Computed values

crystal	symmetry	expt.	method	bulk modulus B0 [GPa]
LiBeAs	P4/nmm	-	r²SCAN+rVV10	58
scheelite ErCrO4	-	-	r²SCAN+U	166
La4ZnSn3	Pmm2	-	DFT (r2SCAN)	55
orthorhombic Cr2ZrSbO8	Cmmm, orthorhombic	-	r²SCAN+U	218
hexagonal Zr5AgSb3	P63/mcm, hexagonal	-	DFT (r2SCAN)	121
rutile GeO2	P42/mnm	bulk modulus = 258 GPa (argutite, isothermal)	revTPSS, Reuss's bound, as under hydrostatic pressure	228
orthorhombic Al5N3PAs	Imm2, orthorhombic	-	PET-OMAD-S (machine-learned potential)	133
rhombohedral Pt3AuSn6	R-3m, rhombohedral	-	DFT (r2SCAN)	104
orthorhombic SrAl2Se4	Cccm, orthorhombic	-	r²SCAN+rVV10	37
rhombohedral Ta3C2	R-3m, rhombohedral	-	r²SCAN+rVV10	298
monoclinic BeCdZn2Te4	Cm, monoclinic	-	PET-OMat-S (machine-learned potential)	43
Sr2IrZn6	P-3m1	-	DFT (r2SCAN)	56
hexagonal Zr6NiP2	P-62m, hexagonal	-	DFT (r2SCAN)	135
orthorhombic AuIn3	Pmm2, orthorhombic	-	DFT-PBEsol	59
monoclinic Mo5O14Cl2	Cm, monoclinic	-	r²SCAN+rVV10	39
KGdTe4	P4/nbm	-	r²SCAN+rVV10	31
orthorhombic MgZr3Ir2NiZn2	Amm2, orthorhombic	-	DFT-PBEsol	145
TaNb3N	P2/m	-	DFT (r2SCAN)	222
tetragonal LaRuIrSi2	I-4m2, tetragonal	-	DFT (r2SCAN)	141
rhombohedral Lu	R-3m, rhombohedral	Lu (P63/mmc): bulk modulus = 47.6 GPa (CRC handbook value)	DFT (r2SCAN)	47
rhombohedral BaCoS2O8	R-3, rhombohedral	-	MACE-MPA-0 (machine-learned potential)	46
tetragonal Ti4NiZn	P4/mmm, tetragonal	-	DFT (r2SCAN)	135
hexagonal ScAuZn4	P6/mmm, hexagonal	-	DFT (r2SCAN)	103
tetragonal La6MgSn	P4/mmm, tetragonal	-	DFT (r2SCAN)	34